r2SCAN run on Mn3Ni4Ga [I4/mmm] finished: site-resolved magnetic moment (Ni) = 0.78 μB, site-resolved magnetic moment (Ga) = -0.04 μB
r²SCAN+rVV10 run on Sr2CrNbO6 [C2/m] (remark: not the ground state; doubtful) finished: harmonic average of the effective mass of holes over crystal directions = 2.892 m_e
r2SCAN run on Sc5NiAl4 [P4/mmm, #123] finished: bulk modulus = 87 GPa
GW (G0W0 from r²SCAN) run on ScVO3 [R-3, #148] finished: magnitude of the valence-band-edge exchange splitting = 3.48 eV, magnitude of the conduction-band-edge exchange splitting = 1.04 eV, VBM quasiparticle weight Z = 0.62, quasi-particle pole strength at the conduction band bottom = 0.65
HSE06 with spin–orbit coupling run on SrGa2P2 [R-3m], holes finished: Seebeck coefficient S at T = 300 K and doping concentration 1e+18 cm⁻³ = 290 μV/K, Seebeck coefficient S at T = 300 K and doping concentration 1e+19 cm⁻³ = 121 μV/K, Seebeck coefficient S at T = 300 K and doping concentration 1e+20 cm⁻³ = 35 μV/K
r²SCAN+rVV10 run on Na3AuCl6 [P2_1/c, #14] finished: volume = 23.9 Å^3/atom
r2SCAN run on Ag3RuO4 [P-1] finished: formation energy from the elements = -0.53 eV/atom
r²SCAN+rVV10 run on Al3Te4 [R-3m, #166] finished: absorption cross section per unit volume of a small sphere in water from 400 to 700 nm = 5.7 μm²/μm³, absorption cross section per unit volume of a small sphere in water from 700 to 1350 nm = 8.9 μm²/μm³
r²SCAN+rVV10 run on Si0.61Al0.24Ca0.15O1.346N0.256 glass (remark: a learned potential made the glass) finished: mass per unit volume = 2.645 g/cm3, Young's modulus E = 94.667 GPa, average coordination number of the cations = 4.322, mean bond distance = 1.839 Å, energy of formation = -2.748 eV/atom
Boltzmann equation in r²SCAN+rVV10 run on zinc-blende AlP [F-43m], temperature: 300 finished: direction-averaged lattice thermal conductivity κL at 300 K from dispersion-corrected r2SCAN = 105.7 W/m-K, minimum over directions of the lattice thermal conductivity κl at 300 K from r2SCAN Boltzmann transport = 105.71 W/m-K, r2SCAN Boltzmann-transport lattice thermal conductivity anisotropy (highest/lowest direction) at 300 K = 1.00, average frequency-normalised phonon linewidth at 300 K (Boltzmann transport, r2SCAN) = 0.30 %, relative coherence contribution to the lattice thermal conductivity at 300 K (BTE, r2SCAN) = 0.00 % [experiment: thermal conductivity 0.9 W/(cm K) (300 K)]
r2SCAN run on ZrNb2 [P63/mmc] finished: Zr-site Vzz = -0.01 ×10²¹ V/m²
r2SCAN run on PtIn5 [P21/m] finished: real dielectric function ε1(633 nm) = -23, imaginary permittivity ε″ at 633 nm = 25
r2SCAN run on Sr2RhPtZn [Imm2] finished: CIE L* = 73, a* value = 2, CIELAB b* (+ yellow, − blue) = 4, CIELAB chroma C* = 4
HSE06+D3 run on NbWReS6 [P1, #1] finished: theoretical bandgap energy = 1.22 eV
r2SCAN run on CsV2O4(IO3)3 [Ima2, #46] finished: conduction-band density-of-states effective mass = 7.8 m_e, effective density of states for electrons at T = 300 K = 5.5e+20 cm^-3, splitting between the lowest and second-lowest conduction bands = 0.00 eV, effective hole mass = 1.5 m_e, density of states effective mass of holes = 3.8 m_e, 300 K effective density of valence-band states NV = 1.8e+20 cm^-3
r2SCAN run on CaCr2Se4 [P2/m, #10], 300 K finished: wavenumber below which vibrational modes carry 50% of the heat current = 75 1/cm, wavenumber below which vibrational modes carry 90% of the heat current = 158 1/cm
r2SCAN run on LaAl3 [P63/mmc], (10-10) surface finished: work function = 3.18 eV
r2SCAN run on InNbF6 [R-3, #148] finished: energy above the ground-state hull = 24 meV atom⁻¹, energy of cohesion = 4.77 eV/atom, crystal density = 3.53 g/cm3
r2SCAN run on D022 TaPd3 [I4/mmm, #139], at a pressure of 20 GPa finished: volume = 14.2 Å^3/atom [experiment: TaPd3 (I4/mmm) at ambient pressure: volume 15.01 Å³/atom (diffraction)]
r²SCAN+U run on Na5Pu3O12 [P-62m, #189] finished: net magnetization = 0.21 T, spin polarization ratio at the Fermi level = 100 %
r2SCAN run on Cu2MgSiSeS3 [Cm, #8] finished: highest phonon frequency ω_max = 527 1/cm, zone-center wavenumber νLO of the highest longitudinal mode = 527 1/cm, mean vibrational frequency = 229 1/cm, Debye temperature from the mean lattice vibrational frequency = 440 K, largest gap in the vibrational density of states (VDOS) = 70 1/cm, E_ZPE = 42.6 meV atom⁻¹
r2SCAN run on Ca5Rh2 [C2/m, #12] finished: shortest Rh–Rh bond length = 2.76 Å, dNN(Ca–Rh) = 2.80 Å
r²SCAN+U+rVV10 run on CsHgMoCl6 [P312] finished: magnitude of the Mo spin magnetic moment with spin-orbit coupling = 2.14 μB
PBEsol run on Nb2WMo4 [R3m, #160] finished: theoretical bandgap energy = 0.00 eV